Calculated properties

HeCoF3 in I4/mcm, temperature: 300 by PET-OMat, anharmonic (SCPH), at 300 K, on a structure that the potential relaxed and DFT didn't → volume at 300 K by SCPH in a learned potential 11.69 Å³ per atom, vibrational entropy at 300 K by SCPH in a learned potential 129.0 J/(mol K)
O3-NaCoO2 by DFT (PBEsol) → lowest optical phonon at the zone centre (negative if imaginary) 198.6 cm⁻¹, mean linear thermal expansion coefficient at 300 K 9.964 10⁻⁶/K, thermal expansion coefficient across the c axis at 300 K 6.833 10⁻⁶/K, thermal expansion coefficient along the c axis at 300 K 16.23 10⁻⁶/K, mean Grüneisen parameter at 300 K 1.361, heat capacity at constant pressure at 300 K 75.24 J/(mol K); vs experiment: linear thermal expansion coefficient = 17.1 10⁻⁶/K (O3-type layered, powder, along c, 300 K, temperature-dependent synchrotron XRD), linear thermal expansion coefficient = 9.8 10⁻⁶/K (O3-type layered, powder, in the basal plane, 300 K, temperature-dependent synchrotron XRD)
Na3AgSe2 in P-4m2, temperature: 300 by PET-MAD, anharmonic (SCPH), at 300 K, on a structure that the potential relaxed and DFT didn't → volume at 300 K by SCPH in a learned potential 24.99 Å³ per atom, vibrational entropy at 300 K by SCPH in a learned potential 238.2 J/(mol K)
Ti5GeSb2 in I4/mcm by PBEsol+DMFT at 600 K with a fixed double counting → magnetic ions' share of the states at the poorer edge of the gap by DMFT, taken as 0 if there is no gap or a wide band sets it 0.0 %, electronic heat capacity coefficient by DMFT 21.6 mJ/(mol K²)
MgBeSe2 in P3m1 by DFT (PBEsol) → lowest optical phonon at the zone centre (negative if imaginary) 66.64 cm⁻¹, mean linear thermal expansion coefficient at 300 K 7.042 10⁻⁶/K, thermal expansion coefficient across the c axis at 300 K 10.41 10⁻⁶/K, thermal expansion coefficient along the c axis at 300 K 0.314 10⁻⁶/K, mean Grüneisen parameter at 300 K 0.717, heat capacity at constant pressure at 300 K 87.64 J/(mol K)
CsYV2O7 in R3m, temperature: 300 by PET-OMat, anharmonic (SCPH), at 300 K (on a structure that the potential relaxed and DFT didn't) → volume at 300 K by SCPH in a learned potential 20.75 Å³ per atom, vibrational entropy at 300 K by SCPH in a learned potential 278 J/(mol K)
MgSn2Sb2 in R-3m by a learned potential, quasi-harmonic to first order, at constant pressure, on a structure that the potential relaxed and DFT didn't → heat capacity at constant pressure at 300 K by a learned potential 124.0 J/(mol K)
zircon-type LaPO4 by DFT (PBEsol) → lowest optical phonon at the zone centre (negative if imaginary) 103.1 cm⁻¹, mean linear thermal expansion coefficient at 300 K 4.318 10⁻⁶/K, thermal expansion coefficient across the c axis at 300 K 4.001 10⁻⁶/K, thermal expansion coefficient along the c axis at 300 K 4.952 10⁻⁶/K, mean Grüneisen parameter at 300 K 0.729, heat capacity at constant pressure at 300 K 103.62 J/(mol K); vs experiment: LaPO4 (P21/c): linear thermal expansion coefficient = 10 10⁻⁶/K (polycrystal, 293 to 1273 K), heat capacity = 101.3 J/(mol K) (298 K, calorimetry); LaPO4 (monazite, P21/c): linear thermal expansion coefficient = 10.5 10⁻⁶/K
LuGaTe2 in Fd-3m by PBEsol, quasi-harmonic to first order, at constant pressure, with the electrons' part, if any → heat capacity at constant pressure at 300 K by PBEsol 100.4 J/(mol K)
NaOH in Pbcm by r2SCAN, harmonic, at constant volume → harmonic heat capacity at 298 K by r2SCAN 52.2 J/(mol K); vs experiment: NaOH (Cmcm): heat capacity = 59.54 J/(mol K) (298 K)
defect chalcopyrite HgGa2Te4 in I-4 by DFT (PBEsol) → lowest optical phonon at the zone centre (negative if imaginary) 42.23 cm⁻¹, mean linear thermal expansion coefficient at 300 K 9.238 10⁻⁶/K, mean Grüneisen parameter at 300 K 0.666, heat capacity at constant pressure at 300 K 170.10 J/(mol K), entropy at 298.15 K 317.73 J/(mol K)
CdZnTe2 in P3m1 by PET-OMAD-S (machine-learned potential) → entropy at 298.15 K 178.24 J/(mol K)
YB2C2 in P4/mbm by PBEsol, harmonic → ratio of the lowest phonon gap's upper edge to its lower (1 if there is no gap) by PBEsol 1.12, zero-point energy by PBEsol 110.2 meV per atom, vibrational entropy at 298 K by PBEsol 60.5 J/(mol K)
CsLaS2 in R-3m by PET-OMAD-S (machine-learned potential) → lowest optical phonon at the zone centre (negative if imaginary) 53.84 cm⁻¹, mean linear thermal expansion coefficient at 300 K 14.39 10⁻⁶/K, thermal expansion coefficient across the c axis at 300 K 2.072 10⁻⁶/K, thermal expansion coefficient along the c axis at 300 K 39.04 10⁻⁶/K, mean Grüneisen parameter at 300 K 1.295, heat capacity at constant pressure at 300 K 97.96 J/(mol K)
β-Mg3As2 by PET-OMAD-S (machine-learned potential) → lowest optical phonon at the zone centre (negative if imaginary) 109.2 cm⁻¹, mean linear thermal expansion coefficient at 300 K 17.74 10⁻⁶/K, thermal expansion coefficient across the c axis at 300 K 16.95 10⁻⁶/K, thermal expansion coefficient along the c axis at 300 K 19.33 10⁻⁶/K, mean Grüneisen parameter at 300 K 1.562, heat capacity at constant pressure at 300 K 118.85 J/(mol K)
cubic YHO in F-43m by PBEsol, quasi-harmonic to first order, at constant pressure → heat capacity at constant pressure at 300 K by PBEsol 47.1 J/(mol K)
CaMg2Bi2 in P-3m1, at 4 GPa by DFT (PBEsol) → entropy at 298.15 K 188.15 J/(mol K)
TaNb4Sb2Te2 in Cm by PBEsol, quasi-harmonic to first order, at constant pressure, with the electrons' part, if any → heat capacity at constant pressure at 300 K by PBEsol 218.7 J/(mol K)
WC-type MoC, at 2.5 GPa by DFT (PBEsol) → entropy at 298.15 K 25.96 J/(mol K); vs experiment: MoC (phase not stated) at ambient pressure: standard entropy = 34.309 J/(mol K) (298 K)
NaHoIn6 in Fm-3m by PBEsol, quasi-harmonic to first order, at constant pressure, with the electrons' part, if any → heat capacity at constant pressure at 300 K by PBEsol 206.4 J/(mol K)
Nb3Sb in Pm-3n by DFT (PBEsol) → lowest optical phonon at the zone centre (negative if imaginary) 113.3 cm⁻¹, mean linear thermal expansion coefficient at 300 K 6.889 10⁻⁶/K, mean Grüneisen parameter at 300 K 1.763, heat capacity at constant pressure at 300 K 96.52 J/(mol K), entropy at 298.15 K 126.36 J/(mol K); vs experiment: Nb0.75Sb0.25 (alloy, Pm-3n): heat capacity = 24.45 J/(mol K) (300 K, heat-pulse calorimetry)
LaZnSn in P6_3/mmc by a learned potential, harmonic, at constant volume, on a structure that the potential relaxed and DFT didn't → harmonic heat capacity at 298 K by a learned potential 72.6 J/(mol K)
rock-salt LiCl in Fm-3m, at 5 GPa by PET-OMAD-S (machine-learned potential) → mean linear thermal expansion coefficient at 300 K 21.86 10⁻⁶/K, mean Grüneisen parameter at 300 K 1.484, heat capacity at constant pressure at 300 K 45.68 J/(mol K), entropy at 298.15 K 50.36 J/(mol K); vs experiment: LiCl (Fm-3m) at ambient pressure: heat capacity = 48.1 J/(mol K) (300 K), standard entropy = 59.33 J/(mol K) (298.15 K); LiCl (NaCl structure, Fm-3m) at ambient pressure: linear thermal expansion coefficient = 44.7 10⁻⁶/K (288 K, X-ray), Grüneisen parameter = 1.69 (298 K, thermal expansion data)
Cd2STe in R3m by DFT (PBEsol) → lowest optical phonon at the zone centre (negative if imaginary) 34.92 cm⁻¹, mean linear thermal expansion coefficient at 300 K 5.491 10⁻⁶/K, mean Grüneisen parameter at 300 K 0.591, heat capacity at constant pressure at 300 K 95.72 J/(mol K), entropy at 298.15 K 168.20 J/(mol K)